{"formula": "VTaP2", "sg": "P-3m1", "xc": "DFT-r2SCAN", "remark": "without LO-TO splitting", "highest zone-center phonon [cm-1]": 415}
{"formula": "TaMo6", "sg": "#166", "case": "-1% (0001) biaxial strain", "xc": "MACE-MPA-0 (machine-learned potential)", "remark": "without LO-TO splitting", "highest zone-center phonon [cm-1]": 228}
{"formula": "SnGeSb2S5", "sg": "#160", "xc": "r²SCAN+rVV10", "remark": "without LO-TO splitting", "highest zone-center phonon [cm-1]": 304}
{"formula": "MnGaGe", "sg": "#129", "xc": "DFT-HSE06", "remark": "without LO-TO splitting", "highest zone-center phonon [cm-1]": 241}
{"formula": "lanthanum orthophosphate", "sg": "#88", "xc": "SevenNet-l3i5 (machine-learned potential)", "remark": "without LO-TO splitting", "highest zone-center phonon [cm-1]": 963, "measured": "LaPO4 (P21/c): highest zone-centre phonon = 1092 cm⁻¹ (powder, 295 K, infrared absorption)"}
{"formula": "YInGaN3", "sg": "#4", "xc": "DFT-PBEsol", "remark": "without LO-TO splitting", "highest zone-center phonon [cm-1]": 634}
{"formula": "Ca3CdO4", "sg": "#47", "xc": "vdW-DF2", "remark": "without LO-TO splitting", "highest zone-center phonon [cm-1]": 435}
{"formula": "Al2NP", "sg": "#160", "case": "external pressure of 10 GPa", "xc": "DFT-PBEsol", "remark": "without LO-TO splitting", "highest zone-center phonon [cm-1]": 691}